Pb2SnSTe2 in P-3m1 was studied in GGA-PBEsol (remark: doubtful: the gap is so narrow that the bands may be crossed or inverted), where its theoretical band gap equals 0.1 eV.
Within PBE+D3(BJ), tetragonal AlBP2 in P-4m2, no. 115 (P = 5 GPa) is found to have a theoretical band gap of 0.5 eV.
Within HSE, CsLi2Cl3 in I4/mmm is found to have a theoretical band gap of 6.8 eV.
trigonal PbBi2MgTe5 in P3m1, no. 156 was studied in HSE, where its theoretical band gap equals 1.3 eV.
orthorhombic lithium hydrosulfide in Ama2, no. 40 was studied in r²SCAN+rVV10, where its theoretical band gap equals 3.9 eV.
Within GGA-PBEsol, rhombohedral zinc silicon nitride in R-3m, no. 166 ((0001) plane strained biaxially by +0.8%) is found to have a theoretical band gap of 2.1 eV.
Within HSE, LiNbO3-type FeInO3 is found to have a theoretical band gap of 3.7 eV.
rhombohedral NaNCS in R3m, no. 160 was studied in GW (G0W0 from PBE), where its theoretical band gap equals 6.5 eV.
As measured, unstrained AlN (adamantine, P63mc) has a band gap of 6.2 eV (300 K). wurtzite AlN in P63mc (+1% biaxial strain in the (0001) plane) was studied in GLLB-SC, where its theoretical band gap equals 6.2 eV.
tetragonal Cd3Mn2Te5 in I-4m2, no. 119 was studied in HSE, where its theoretical band gap equals 2.3 eV.
RbBaLaTi3O9 in Cm was studied in HSE, where its theoretical band gap equals 3.1 eV.
SiTiN2 in P4/nmm was studied in GGA-PBEsol, where its theoretical band gap equals 0.0 eV.
As measured, CdI2 (P63mc) has a band gap of 3.47 eV (an indirect gap, at an unstated temperature, from the absorption edge). rhombohedral cadmium iodide in R-3m, no. 166 was studied in PBE+D3(BJ), where its theoretical band gap equals 2.0 eV.
tetragonal Tl2I3Br in I4mm, no. 107 was studied in DD-RSH-CAM with spin-orbit coupling, where its theoretical band gap equals 2.4 eV.
Measurements on CdS (F-43m) at ambient pressure find a band gap of 2.5 eV. zinc-blende CdS in F-43m (at 2 GPa) was studied in GW (G0W0 from PBE), where its theoretical band gap equals 2.0 eV.
In experiments on Au (Fm-3m) at ambient pressure, the band gap is 0 eV (a metal, no gap). Within MS2, Au in Fm-3m (at 4.5 GPa) is found to have a theoretical band gap of 0.0 eV.
cubic CsLiNiF6 in F-43m, no. 216 was studied in PBE+U, where its theoretical band gap equals 2.5 eV.
Within PW91, rhombohedral Co3Rh in R-3m, no. 166 is found to have a theoretical band gap of 0.0 eV.
Experimentally, SiO2 (P42/mnm) at ambient pressure has an optical gap of 8.75 eV (single crystal, 290 K, optical absorption threshold). rutile-type silica (P = 4 GPa) was studied in B3LYP, where its theoretical band gap equals 8.1 eV.
trigonal Ba2TeI2 in P-3m1, no. 164 was studied in HSE, where its theoretical band gap equals 3.3 eV.
alpha-zirconium nitride iodide in Pmmn, no. 59 was studied in HSE, where its theoretical band gap equals 2.2 eV.
Experiment gives SnSe2 (P-3m1) a band gap of 1.2 eV (300 K, optical absorption). SnSe2 in Ibam was studied in PBEsol+D3, where its theoretical band gap equals 1.2 eV.
As measured, GaAl2N3 (alloy, P63mc) has a band gap of 4.87 eV (film, optical transmittance and reflectance). Within PW91, trigonal GaAl2N3 in P3m1, no. 156 ((0001) plane strained biaxially by -1%) is found to have a theoretical band gap of 3.0 eV.
Pd2PtS6 in P21/c was studied in HSE, where its theoretical band gap equals 1.4 eV.
Ba3RuON4 in I4/mcm was studied in HSE, where its theoretical band gap equals 1.8 eV.
In experiments on CsF (Fm-3m) at ambient pressure, the band gap is 10.0 eV. Within GGA-PBEsol, B1 cesium fluoride (P = 4 GPa) is found to have a theoretical band gap of 5.4 eV.
tetragonal sodium alanate was studied in HSE, where its theoretical band gap equals 5.8 eV.
Within r²SCAN+rVV10, tetragonal Na2SrSbH in P4/mbm, no. 127 is found to have a theoretical band gap of 0.6 eV.
Within HSE, orthorhombic Pb2Cl3F in Fdd2, no. 43 is found to have a theoretical band gap of 4.4 eV.
orthorhombic sodium oxalate in Fddd, no. 70 was studied in HSE, where its theoretical band gap equals 6.2 eV.
Experiment gives GaS (3-layer polytype, R-3m) a band gap of 2.55 eV (film, room-temperature photoluminescence). Within vdW-DF-cx, rhombohedral gallium(II) sulfide in R-3m, no. 166 is found to have a theoretical band gap of 1.6 eV.
trigonal K2Mo3Se7 in P321, no. 150 was studied in r²SCAN, where its theoretical band gap equals 0.4 eV.